First-principles data

crystal & symmetry & system & functional & remark & result & lab value \\
\hline
Cd3BeSe2Te2 & Fmm2, No. 42 & - & SG4 & doubtful & mean electronic relative permittivity 8.224; long-wavelength refractive index (mean over directions) 2.868 & - \\
Ir2VYSb2 & Pmn21, No. 31 & - & r2SCAN shifted to the HSE06 gap & - & refractive index at long wavelengths 4.04; electronic permittivity 16.3; refractive index at 589 nm 5.52; birefringence at long wavelengths 0.083; birefringence at 589 nm 0.465; onset of direct absorption at 1 per μm 1.75 eV & - \\
cubic CaF2 & - & +3.38% [110]/[001] shear strain & GGA-PBEsol & - & lowest optical phonon at the zone centre (negative if imaginary) 232.7 cm⁻¹; mean electronic relative permittivity 2.324; long-wavelength refractive index (mean over directions) 1.525 & unstrained CaF2 (Fm-3m): refractive index = 1.434 (at 589 nm); unstrained CaF2 (fluorite, Fm-3m): electronic permittivity = 2.045 \\
Fe6MoTi5 & Immm, No. 71 & - & r²SCAN & doubtful & density of states within about 0.4 eV of the Fermi level 0.623 states/eV per atom; spin polarisation near the Fermi level 48.42 %; largest spin moment on one atom 1.194 μB & - \\